Calculated properties

| formula | symmetry | system | experimental value | method | remark | result |
|---|---|---|---|---|---|---|
| Ag4Ca5Cu | P4/mmm | - | - | DFT-r2SCAN | metallic, and in good metals electrons carry most of the heat | bulk over shear modulus 2.50; longitudinal sound speed 3.63 km/s; transverse sound speed 1.86 km/s; mean sound speed 2.08 km/s; Debye temperature 213 K; minimum lattice thermal conductivity 0.49 W/(m K) |
| Ba2Nb5O9 | P4/mmm | +0.75% biaxial strain in the (100) plane | unstrained Ba2Nb5O9 (P4/mmm): a = 4.171, c = 12.226 Å (diffraction) | DFT-r2SCAN | - | lattice constant c 12.34 Å; density 6.779 g/cm³; mean distance to the nearest neighbour 2.167 Å; shortest distance from O to its first shell of neighbours 1.976 Å; longest distance from O to its first shell of neighbours 2.187 Å; strain normal to the (100) plane -0.354 % |
| Ba2YGaS5 | Cmc21 | - | - | r2SCAN+rVV10 | - | elastic constant (C11) 104 GPa; elastic constant (C12) 29.3 GPa; elastic constant (C13) 33.8 GPa; elastic constant (C22) 62.2 GPa; elastic constant (C23) 37.2 GPa; elastic constant (C33) 64.8 GPa |
| double perovskite La2LiO6Sb | - | electrons as charge carriers | - | r2SCAN + SOC | - | highest power factor over relaxation time (300 K) 4.0 ×10¹⁰ W/(m K² s); highest power factor over relaxation time (600 K) 8.6 ×10¹⁰ W/(m K² s); highest power factor over relaxation time (900 K) 11 ×10¹⁰ W/(m K² s) |
| LiSbTe2 | P4mm | - | - | PET-OMat-S (machine-learned potential) | - | lowest optical phonon at the zone centre (negative if imaginary) 19.82 cm⁻¹ |
| Fe2PSiZr | I4mm | - | - | DFT-r2SCAN | - | log moment slope with log volume 22.6; hydrostatic bulk modulus 143 GPa |
| B5N3P2 | Imm2 | - | - | mBEEF | - | formation energy -0.6 eV per atom |
| CoGeNiSi3 | R3m | uniaxial strain ε = -0.8% along [0001] | - | DFT-PBEsol | - | lowest optical phonon at the zone centre (negative if imaginary) 99.10 cm⁻¹ |
| ClI2Ir | C2/m | - | - | r2SCAN+rVV10 | - | exfoliation energy 13.8 meV/Å²; exfoliation energy 65 meV/atom; exfoliation energy from a better stacking 14.8 meV/Å² |
| Ba2S3Sr | P-3m1 | - | - | r2SCAN+rVV10 and r2SCAN | - | mean longitudinal polar phonon 33 meV |
| LiMnSb | P4/nmm | T/K = 300 | - | DFT-r2SCAN | - | frequency below which heat is carried in 100 nm grains (50%) 60 cm-1; frequency below which heat is carried in 100 nm grains (90%) 154 cm-1 |
| AsRh2SiSr | I4mm | - | - | DFT-r2SCAN | - | resistivity times mean free path, ρλ (along c) 19.10 10⁻¹⁶ Ω m² |
| U2H2Br3Cl | P3m1 | - | - | r2SCAN+rVV10 | - | hole mass (in the ab plane) 7.7 m_e |
| BaFeN4Pu2 | Cmcm | - | - | DFT-HSE06 | - | computed gap of one spin 2.32 eV |
| pyrite FeS2 | Pa-3 | - | bulk modulus = 143 GPa (pyrite, from measured single-crystal elastic constants) | OFR2 | - | bulk modulus 166 GPa |
| AuCl4Rb | C2/c | - | - | r2SCAN and r2SCAN+rVV10 | - | static dielectric constant 5 |
| CuS8Sn4 | F-43m | - | - | DFT-r2SCAN | - | field gradient Vzz (Cu) 0.00 ×10²¹ V/m²; field gradient Vzz (Sn) -1.04 ×10²¹ V/m²; field gradient's asymmetry (Sn) 0.00 |
| Cu(NH3)5F2·NH3 | P21 | - | - | r2SCAN+rVV10 shifted to the HSE06 gap | - | refractive index at 589 nm (along b) 1.53; refractive index at 589 nm (at 27° from a) 1.53; refractive index at 589 nm (at 48° from c) 1.54 |
| hexagonal-diamond Ge | - | - | - | r2SCAN with HSE06 band edges | - | p type limit above valence band -1.72 eV; n type limit below conduction band -0.68 eV |
| Ruddlesden-Popper Fe2O6Sr3 | - | - | - | rigid-ion Morse (force field) | not the ground state | lowest optical phonon at the zone centre (negative if imaginary) 72.78 cm⁻¹ |
| I6MnRbSb | P312 | - | - | r2SCAN+U+rVV10 | - | formation energy -0.8 eV per atom |
| AuEuTe3Y | Cmcm | - | - | r2SCAN+rVV10 | - | net magnetic moment 1.2 μB per atom |
| Nb3Rh2V3 | R32 | - | - | DFT-r2SCAN | - | mean Bader basin volume (Nb) 15.2 Å³; mean Bader basin volume (V) 11.5 Å³; mean Bader basin volume (Rh) 21.0 Å³ |
| melt-quenched amorphous Si-N (24 at.% N, balance Si, density 2.488 g/cm³) | - | - | - | r2SCAN+rVV10 | a learned potential made the glass | harmonic heat capacity (500 K) 0.877 J/(g K); harmonic heat capacity (600 K) 0.912 J/(g K) |